Calculated properties

hexagonal CaCdGe in P-62m, hexagonal was studied in r2SCAN meta-GGA, where its crystallographic density Dx equals 5.43 g cm⁻³, its energy above the convex hull of competing phases equals -62 meV per atom, its cohesive energy Ec equals 2.92 eV/atom and its N(EF) equals 0.04 per eV per atom. Within r2SCAN+rVV10, trigonal MoO6Sc2 in P312, trigonal is found to have a V/N of 11.5 Å^3/atom. orthorhombic InSe4Ta2 in Imm2, orthorhombic was studied in r2SCAN+rVV10, where its solar absorptance of a flat surface equals 67 %, its −ε′/ε″ (633 nm) equals 0.00, its reflectivity at 633 nm equals 32 %, its T_vis (daylight, 10 nm thick film) equals 49 %, its polarised reflectance contrast ΔR at 633 nm equals 7 points and its principal plasma energy ratio ħω_p,mid/ħω_p,max equals 0.87. LiPd2Si in Fm-3m was studied in GGA-PBEsol, where its C44 equals 83.94 GPa, its VRH Poisson's ratio equals 0.366, its vL (polycrystal) equals 5.228 km s⁻¹, its aggregate shear-wave velocity VS equals 2.400 km s⁻¹ and its θD^el equals 345.4 K. When it is measured, the Debye temperature is 230 K (polycrystal, calorimetric, T³ term of the low-temperature heat capacity). Within HSE06 hybrid DFT, tetragonal ordered Sr0.2Ca0.8Se in I4/mmm, tetragonal is found to have a calculated Eg (direct) of 3.01 eV. Na2LiBN2 in P42/mnm was studied in GGA-PBE, where its crystallographic density Dx equals 1.94 g cm⁻³, its energy above the convex hull of competing phases equals 72 meV per atom and its cohesive energy Ec equals 3.97 eV/atom. hexagonal diamond Si ((0001) in-plane biaxial strain of +3%, no out-of-plane cell relaxation) was studied in SCC-DFTB (tight binding), where its E_strained − E_unstrained equals 26.56 meV per atom and its average in-plane stress (σxx + σyy)/2 (tensile > 0) equals 6.569 GPa. the (100) tetragonal BaCdFSb surface in P4/nmm, tetragonal (7.0 Å slab) was studied in GGA-PBE, where its average nearest-neighbor distance equals 2.718 Å and its film thickness (nucleus to nucleus) equals 5.223 Å. trigonal N2SiZn in P3m1, trigonal (biaxial ε∥ = +2%, (0001) plane) was studied in PBEsol+U, where its average electron effective mass equals 0.25 m₀. MgCdS2 in P-4m2 (+1% biaxial strain in the (001) plane) was studied in GGA-PBEsol (remark: without LO-TO splitting), where its highest-frequency Γ mode without LO–TO splitting equals 340 1/cm. Within GLLB-SC, rhombohedral ordered Cd0.5Zn0.5SnO3 in R3, rhombohedral is found to have an average electron effective mass of 0.23 m₀. Within HSE06 hybrid DFT, tetragonal Be2CuGaS4 in I-42m, tetragonal is found to have a calculated Eg (direct) of 3.57 eV. Within r2SCAN meta-GGA, Ra2SrHf3O9 in P63/mmc is found to have a calculated Eg (direct) of 4.08 eV. Within r2SCAN meta-GGA, Sr3CaHfO6 in R-3c is found to have a calculated Eg (direct) of 4.52 eV. Within r2SCAN meta-GGA, tetragonal CoGa2Ni in P4/mmm, tetragonal is found to have a formation enthalpy of -0.27 eV/atom. Within r2SCAN meta-GGA, monoclinic S3SeSiSr2 in P2_1, monoclinic is found to have an electronic part of the relative permittivity at the r²SCAN level of 4.43. rhombohedral Li3PdSi in R3m, rhombohedral was studied in r2SCAN meta-GGA, where its magnetic moment per atom equals 0.00 μB/atom. B11 AgTi in P4/nmm, tetragonal was studied in GGA-PBEsol (remark: without LO-TO splitting), where its highest-frequency Γ mode without LO–TO splitting equals 301 1/cm. trigonal ordered AlP0.5As0.5 in P3m1, trigonal (biaxial ε∥ = +2.4%, (11-20) plane) was studied in GGA-PBEsol, where its V/N equals 22.4 Å^3/atom. Within GGA-PBE, NaMgAs in P4/nmm (at 0.5 GPa) is found to have a calculated minimum vertical band gap of 0.936 eV. cubic Al2Pa in Fd-3m, cubic was studied in r2SCAN meta-GGA, where its maximum magnetic moment on an individual atom equals 0.82 μ_B, its saturation magnetic polarisation Js equals 0.00 T, its absolute value of the spin polarization at EF equals 0.0 % and its energy by which FM order is favored over the best competing order equals -5 meV per magnetic atom. Within HSE06 hybrid DFT, monoclinic B2NaO6Ta in P2_1, monoclinic is found to have a calculated band gap of 5.39 eV. Al2BN3 in P63mc (at 4 GPa) was studied in HSE06@PBE, where its calculated band gap equals 5.76 eV. tetragonal Ge2KPdPt in I4mm, tetragonal was studied in r2SCAN+rVV10, where its crystallographic density Dx equals 7.94 g cm⁻³, its cohesive energy Ec equals 4.22 eV/atom and its N(EF) equals 0.41 per eV per atom. Sr2Mg3PtZn4 in P4mm was studied in GGA-PBEsol, where its crystallographic density Dx equals 5.34 g cm⁻³ and its N(EF) equals 0.60 per eV per atom. TaMoC2 in P-3m1 was studied in DFT-LDA (remark: doubtful: it includes the strain energy of another functional's geometry), where its formation enthalpy equals -0.13 eV/atom. orthorhombic BBeCN3 in Cmc2_1, orthorhombic was studied in r2SCAN meta-GGA, where its V/N equals 8.0 Å^3/atom. Within r2SCAN meta-GGA, orthorhombic CoO8Sr4Ta in Cmmm, orthorhombic is found to have a magnetic moment per atom of 0.00 μB/atom. Within rev-vdW-DF2, an isolated sheet of rhombohedral NiOS in R3m, rhombohedral (2L) (remark: doubtful) is found to have a cleavage energy Ecl of 0.18 J/m2. MnPu2N3 in Immm was studied in derived from r2SCAN and from harmonic phonons (PBEsol), where its harmonic volumetric specific heat at 298 K calculated with PBEsol equals 2.58 MJ/(m³·K). KBCl4 in I41/a was studied in GGA-PBE, where its calculated band gap equals 5.11 eV. tetragonal Pd2Zr in I4/mmm, tetragonal was studied in GGA-PBEsol, where its DOS within ~0.2 eV of EF equals 0.620 states/eV per atom and its avg. Fermi velocity vF equals 4.072 10⁵ m/s.